First-principles data

DFT (r2SCAN) gives Au1 Cu1 Pd2 Sc4 (space group No. 166) a D(EF) with spin-orbit interaction of 0.64 per eV per atom.
DFT (r2SCAN) predicts that Ge1 Zn1 Zr1 (space group No. 129) has a Drude plasma frequency of 3.24 eV, an rms Fermi velocity ⟨v_F²⟩^(1/2) of 4.77 ×10⁵ m/s, a bulk resistivity × electron mean free path of 24.5 ×10⁻¹⁶ Ω m², a minimum plasma frequency of 2.96 eV, a largest principal plasma frequency of 3.73 eV and a product of bulk resistivity and mean free path (ρ0λ) along the optimal axis of 19.0 ×10⁻¹⁶ Ω m².
HSE06 + spin-orbit coupling predicts that holes in Ca2ZrSnO6 (space group R3) (remark: The holes are so heavy that they may hop rather than move in bands, which the calculation assumes) has a max. power factor/τ (T = 300 K) of 23 ×10¹⁰ W/(m K² s), a max. power factor/τ (T = 600 K) of 26 ×10¹⁰ W/(m K² s) and a max. power factor/τ (T = 900 K) of 29 ×10¹⁰ W/(m K² s).
r2SCAN+rVV10 predicts that Bi2 Ga1 K2 Li1 (space group No. 72) has an E_hull of 0.0 meV/atom, a cohesion energy of 2.43 eV atom⁻¹, a density ρ of 5.07 g/cm³ and a spin-orbit-corrected formation energy per atom of -0.489 eV atom⁻¹.
DFT (r2SCAN) gives Ca1 O4 Y2 (space group No. 62) an atomic volume of 13.8 Å³/atom.
optPBE-vdW gives Al2 Co7 Ni1 Sc2 (space group No. 6) (long dopant–dopant distance) (remark: doubtful: it includes the strain energy of another functional's geometry) a pair interaction energy (negative = attractive) of -0.019 eV.
In the lab, C15H14BrNO4 (P1) shows a volume of 9.79 Å³/atom (150 K, diffraction). r2SCAN+rVV10 gives C₁₅H₁₄BrNO₄ (space group No. 1) an atomic volume of 9.4 Å³/atom.
r2SCAN+rVV10 predicts that Rh₂S₃(001)/BaSnO₃(110) has an interface separation energy of 1.69 J/m^2, a minimum interfacial distance of 2.10 Å and an interface dipole Δ of 0.709 eV.
r2SCAN+rVV10 gives Sb4 Sn1 Te7 (space group No. 164) a ⟨V_Bader⟩(Sn) of 25.0 Å³, a ⟨V_Bader⟩(Sb) of 26.0 Å³ and a ⟨V_Bader⟩(Te) of 37.5 Å³.
DFT (r2SCAN) predicts that Mg₂Er/Ge(110) has an interface energy E_int of -1.26 J/m^2.
r2SCAN with HSE06 band edges gives an oxygen vacancy in O4 Se4 Ti1 Y4 (space group No. 12) (Wyckoff 4i, x = 0.32, y = 0, z = 0.59, growth conditions giving the defect its lowest formation energy) (remark: further charges may be stable; By its imaginary polar vibration the perfect crystal would distort at 0 K, and these numbers are for the undistorted form) a ΔHf (EF = E_VBM + Eg/2) of -0.30 eV.
DFT (PBEsol) predicts that SrCuAgPbSSe3 (space group P1) has a Voigt–Reuss–Hill shear modulus of 13.26 GPa, a VRH-averaged elastic modulus E of 35.53 GPa, a ν (Hill average) of 0.340, a polycrystalline longitudinal elastic wave velocity vl of 2.967 km s⁻¹, an aggregate shear-wave velocity VS of 1.461 km s⁻¹ and a θD from elastic constants of 168.0 K.